DFT results

| crystal | symmetry | system | functional | remark | result | measured |
|---|---|---|---|---|---|---|
| La₃InC(111) slab | Pm-3m, No. 221 | - | PBE | perhaps lowered by a distortion | γ_surf 0.75 J/m^2 | - |
| PbPt₂I₆ | C2/m, No. 12 | - | HSE06 | - | calculated minimum direct band gap 2.08 eV | - |
| Ca₂Ag₁₁Al₆ | R-3m, No. 166 | - | r2SCAN | - | formation enthalpy -0.19 eV atom⁻¹ | - |
| Li₃Hg₂Re₃O₁₂ | I-4m2, No. 119 | - | r2SCAN | - | theoretical density 4.30 g/cm3; energy relative to competing phases 34 meV per atom; cohesive energy 4.88 eV atom⁻¹ | - |
| cubic Li₂S | - | - | mBJ | - | conduction-band effective mass 0.44 m_0 | - |
| orthorhombic LaScO₃ | Pnma, No. 62 | - | r2SCAN | - | volume 13.3 Å³/atom | volume = 13.31 Å³/atom (diffraction) |
| AlB2-type PuB₂ | P6/mmm, No. 191 | - | PBE | - | volume 11.4 Å³/atom | volume = 11.57 Å³/atom (diffraction) |
| Lu6MnSb2 | P-62m | - | r2SCAN | - | magnetic moment per atom 0.07 μB per atom | - |
| RbLiSe | P4/nmm, No. 129 | - | r2SCAN+rVV10 | - | min. optical phonon freq. 69 cm^-1; highest zone-centre phonon wavenumber with the longitudinal-optical (LO) correction 381 cm^-1; total hyperbolic bandwidth 95 cm^-1 | - |
| Cs₂AgAuF₈ | Fmmm, No. 69 | - | r2SCAN | - | calculated energy band gap 1.93 eV | - |
| LuReSi | Pnma | - | r2SCAN, for the best-conducting or the mean polarisation | - | energy of the lowest-lying plasmon mode for the most conducting or the mean polarization 19.33 eV | - |
| Hg₂SnSe₄ | I-42m, No. 121 | - | r2SCAN | - | formation enthalpy -0.32 eV atom⁻¹ | - |
| KIr₂O₆ | Fd-3m, No. 227 | - | PBE | - | largest site-resolved magnetic moment 0.19 μB; μ0M 0.10 T; magnitude of the spin polarization at the Fermi level 33 %; energy gain of the FM state over the most stable alternative spin configuration 8.3 meV per magnetic atom | - |
| dolomite CaMg(CO3)2 | R-3 | - | HSE06 | without LO-TO splitting | highest phonon wavenumber at q = 0 (without LO–TO splitting) 1492 cm^-1 | highest zone-centre phonon = 1441 cm⁻¹ (295 K, Raman) |
| SrThNb2O8 | C2 | - | r2SCAN | - | magnetic moment per atom 0.00 μB per atom | - |
| Li₂BaSi₃ | P6/mmm, No. 191 | - | r2SCAN | - | magnetic moment per atom 0.00 μB per atom | - |
| Ba2PbI6 | P-62m | - | HSE06+D3 | - | calculated minimum direct band gap 3.66 eV; theoretical density 6.15 g/cm3; energy relative to competing phases 1 meV per atom | - |
| Na₂CuAu₃ | R-3m, No. 166 | - | isotropic Eliashberg theory in PBEsol | - | Tc (isotropic Migdal–Eliashberg) 0.0 K | - |
| ThRu(110) slab | Pm-3m, No. 221 | - | r2SCAN+rVV10 | - | γ_surf 1.34 J/m^2 | - |
| α-GeTe | R3m, No. 160 | - | WC | - | calculated Eg (direct) 0.529 eV | - |
| ordered GeSb₀.₅P₁.₅ | Pnma, No. 62 | temperature: 300, bands: hse06, carriers: holes, doping: 19 | AMSET without the carriers' screening of phonons (r2SCAN's bands fitted to HSE06's, with spin-orbit coupling) | - | S (AMSET, p = 10¹⁹ cm⁻³, T = 300 K) 361 μV/K | - |
| Si: silicon with 1 As and 1 B added, and 1 Si removed, in charge state −1, structure f7cef6 | - | - | PBEsol | - | relative energy (starting structure = 0) -0.74 eV | - |
| FeHf2O5 | Cmcm | - | PBE | - | formation enthalpy -2.75 eV atom⁻¹ | - |
| KCu2Hg4 | P4/mmm | - | r2SCAN+rVV10 | - | theoretical density 9.67 g/cm3; energy relative to competing phases 242 meV per atom; cohesive energy 1.65 eV atom⁻¹; DOS at the Fermi level 0.32 per eV per atom | - |
| Janus SnSSe | P3m1 | sheet, 2 layers | r2SCAN+rVV10 | - | cleavage energy 0.28 J/m^2 | - |
| NbO₂(ClO₂) | P2₁, No. 4 | - | r2SCAN+rVV10 | - | theoretical density 3.69 g/cm3; energy relative to competing phases 217 meV per atom; cohesive energy 4.79 eV atom⁻¹ | - |
| Rb₂Sr₄PbBi₂ | P-3m1, No. 164 | - | r2SCAN | - | theoretical density 4.52 g/cm3; energy relative to competing phases 13 meV per atom; cohesive energy 2.58 eV atom⁻¹ | - |
| MoAg | Pmma, No. 51 | - | PBE | - | formation enthalpy 0.50 eV atom⁻¹ | - |
| Ba₃MoO₆ | Fm-3m, No. 225 | - | PBE | - | theoretical density 5.71 g/cm3; energy relative to competing phases 84 meV per atom; cohesive energy 5.54 eV atom⁻¹ | - |
| NaPF₆ | Fm-3m, No. 225 | +1.5% (001) biaxial strain | PBEsol | - | min. optical phonon freq. at Γ (imag. as negative) -31.21 cm^-1 | - |
| Cr₂CN | P-6m2, No. 187 | - | PBE | - | calculated energy band gap 0.00 eV | - |
| Pb₃Sn₂S₂Se₃(11-20) slab | R-3m, No. 166 | 4.3 Å thick layer | PBE | - | γ_surf 0.14 J/m^2 | - |